First-principles data

Within LAK, In₃ZnAsSe₄ in P1 (P1 ordered phase, 39% dissimilar pairs) (remark: doubtful: it includes the strain energy of another functional's geometry) is found to have a total energy minus that of the P1 configuration in which 50% of pairs are unlike of 9.925 meV per atom.

Within r2SCAN+rVV10, a Pnna BiNbO₄(010)/Pbam PbZrO₃(011) stack is found to have a work of separation W_sep of 0.97 J m⁻², a shortest interatomic distance across the interface of 2.12 Å and an interfacial dipole of -1.56 eV.

Within HSE06+SOC, the interface of AlGaAs (25% Al) with InGaP (50% In) grown on GaAs(001) is found to have a conduction band discontinuity ΔEc (positive if higher in In₀.₅Ga₀.₅P) of -0.013 eV, a valence band discontinuity ΔEv (positive if higher in Al₀.₂₅Ga₀.₇₅As) of 0.329 eV, a calculated energy gap of Al₀.₂₅Ga₀.₇₅As of 1.623 eV and a calculated energy gap of In₀.₅Ga₀.₅P of 1.940 eV.

EuBS₃O₁₂ in C2/c was studied in DFT-r2SCAN, where its distance between the nearest sulfur and oxygen atoms equals 1.43 Å, its distance between the nearest boron and oxygen atoms equals 1.45 Å and its distance between the nearest europium and oxygen atoms equals 2.31 Å.

Bi₂ErNa₃Se₆ in C2/m was studied in r2SCAN+rVV10, where its average volume per atom equals 25.8 A^3/atom.

LaY4Sb5 in Immm was studied in r2SCAN+rVV10, where its elastic stiffness constant C11 equals 113 GPa, its elastic stiffness constant C12 equals 18.1 GPa, its elastic stiffness constant C13 equals 60.1 GPa, its elastic stiffness constant C22 equals 155 GPa, its elastic stiffness constant C23 equals 18.4 GPa and its elastic stiffness constant C33 equals 113 GPa.

Within r2SCAN+U and HSE06, V₃HfO₉ in Cc is found to have an elastic stiffness constant C46 of 0.6 GPa.

Within DFT-r2SCAN, HfPd5In2 in I4/mmm is found to have a ⟨q_Bader⟩(Hf) of 1.84 e, a ⟨q_Bader⟩(Pd) of -0.58 e and a ⟨q_Bader⟩(In) of 0.52 e.

a GaSb₂Te₄(0001) slab in R3̄m was studied in r2SCAN+rVV10, where its surface energy γ equals 0.18 J m⁻².

CeBa₂SbO₆ in C2/m was studied in r2SCAN+U, where its Sb 5s orbital occupancy per atom equals 0.7, its centre of gravity of the occupied Sb 5s states with respect to the top of the valence band equals -9.91 eV, its Sb 5p orbital occupancy per atom equals 1.1, its centre of gravity of the occupied Sb 5p states with respect to the top of the valence band equals -6.76 eV, its O 2p orbital occupancy per atom equals 5.0 and its centre of gravity of the occupied O 2p states with respect to the top of the valence band equals -4.52 eV.

P6₃/mmc SrIn₂P₂(0001)/R3̄c Al₂O₃(011̄2), lattice match 2 was studied in r2SCAN+rVV10 with HSE06 band edges, where its valence band discontinuity ΔEv (positive if higher in SrIn₂P₂) equals 4.65 eV and its conduction band discontinuity ΔEc (positive if higher in SrIn₂P₂) equals -2.55 eV.

Within r2SCAN+rVV10, YH₂Br in R3̄m is found to have a formation energy relative to the convex hull of 0.0 meV per atom, a cohesion energy of 3.89 eV atom⁻¹ and a crystallographic density Dx of 4.55 g/cc.

Within r2SCAN+D3(BJ), hcp Ar in P63/mmc is found to have an average volume per atom of 37.2 A^3/atom.

Within DFT-r2SCAN, Cu₂BiO₄ in I4₁/a is found to have a bulk modulus B0 of 157 GPa.

Bi₂Ba₅O₂ in P4/mmm was studied in DFT-r2SCAN, where its crystallographic density Dx equals 6.08 g/cc, its signed distance to the hull of all other phases (positive above) equals 38 meV per atom and its cohesion energy equals 4.17 eV atom⁻¹.

C₁₃H₁₁BrO₅ in P1̄ was studied in r2SCAN+rVV10 shifted to the HSE06 gap, where its refractive index (589 nm, 27° from c) equals 1.56, its refractive index for 589 nm light polarised at an angle of 16° to the a-axis equals 1.82 and its principal refractive index at 589 nm approximately along b* equals 2.14.

Within DFT-HSE06, Cu2CdGeTe3S in Cm is found to have a calculated lowest direct bandgap of 0.84 eV, a crystallographic density Dx of 5.70 g/cc and a signed distance to the hull of all other phases (positive above) of 24 meV per atom.

β-indium sulfide was studied in vdW-DF2 (remark: doubtful: it includes the strain energy of another functional's geometry), where its enthalpy of formation equals -0.70 eV atom⁻¹. When In2S3 (I41/amd) is measured, the formation enthalpy is -356 kJ/mol.

Within r2SCAN+U, CrPaO4 in Pbcn is found to have an average electron effective mass of 39.00 mₑ.

a Ru₂Si(100) slab in Pnma (outermost layer Si, subsurface Ru) was studied in DFT-r2SCAN, where its work function equals 4.77 eV.

Within r2SCAN+rVV10, a neptunium triiodide(041) slab in Cmcm (outermost layer I, subsurface I, I, Np and I) is found to have an on-site magnetic moment μ of the outermost Np atoms of 3.87 Bohr magnetons.

Within r2SCAN with HSE06 band edges, C_O in Nb₇LaO₁₂ in P2₁/c (growth environment most conducive to this defect, lattice site 2c (0, 0, 0.5)) (remark: further charges may be stable) is found to have a formation energy E_f of the defect with charge 0 for a Fermi level at the top of the valence band of 2.04 eV.

Within r2SCAN with HSE06 band edges, Ti_Ta in CaTa₂O₂₁P₆ in C2/m (4g position, fractional coordinates 0, 0.24, 0, growth environment where the defect forms most readily) (remark: further charges may be stable) is found to have a formation energy E_f of the defect with charge 0 for a Fermi level at the top of the valence band of 1.97 eV, a formation energy E_f of the defect with charge -1 for a Fermi level at the top of the valence band of 3.76 eV and a formation energy E_f of the defect with charge -2 for a Fermi level at the top of the valence band of 8.68 eV.

NiPd4AlP in P4/mmm was studied in DFT-r2SCAN, where its Ni 3d orbital occupancy per atom equals 8.9, its centroid of the occupied Ni 3d PDOS (EF = 0) equals -1.29 eV, its Pd 4d orbital occupancy per atom equals 9.2, its centroid of the occupied Pd 4d PDOS (EF = 0) equals -3.71 eV, its Al 3p orbital occupancy per atom equals 2.1 and its centroid of the occupied Al 3p PDOS (EF = 0) equals -4.10 eV.

Within DFT-r2SCAN, In₄Rh₅V in P4/mmm is found to have an average volume per atom of 16.0 A^3/atom.

Within DFT-r2SCAN, a SrLiP₃O₉(001) slab in P1̄ (outermost layer O, subsurface P, O, O and 2 O, from the bulk band edges) is found to have a surface IP of 9.99 eV.

ScYBa₃S₆ in R3̄c was studied in r2SCAN+rVV10, where its enthalpy of formation equals -2.48 eV atom⁻¹.

a largely disordered HfIr electrode on a-HfO₂, with 7 O/nm² at the interface was studied in DFT-r2SCAN (remark: a learned potential made the glass), where its workfunction of the detached gate metal equals 4.658 eV.

Within DFT-r2SCAN, alpha-cristobalite GeO2 in P41212 (remark: without LO-TO splitting) is found to have a highest phonon wavenumber at q = 0 (without LO–TO splitting) of 947 cm^-1. Measurements on GeO2 (rutile, P42/mnm) find a highest zone-centre phonon of 870 cm⁻¹ (single crystal, nonpolarized backscattering Raman).

Within DFT-r2SCAN, BaGa2Ge2 in P-3m1 is found to have a real part ε1 of the complex permittivity for 633 nm light of 11 and an absorptive part ε2 of the complex permittivity for 633 nm light of 13.

A neutral Pt vacancy in WPt12 in Im-3 (26-atom cell, W-rich) was studied in WC (remark: doubtful: it includes the strain energy of another functional's geometry), where its ΔEf equals 1.57 eV.

PdMnZr₂ in P4/mmm was studied in DFT-r2SCAN, where its D(EF) equals 0.60 per eV per atom.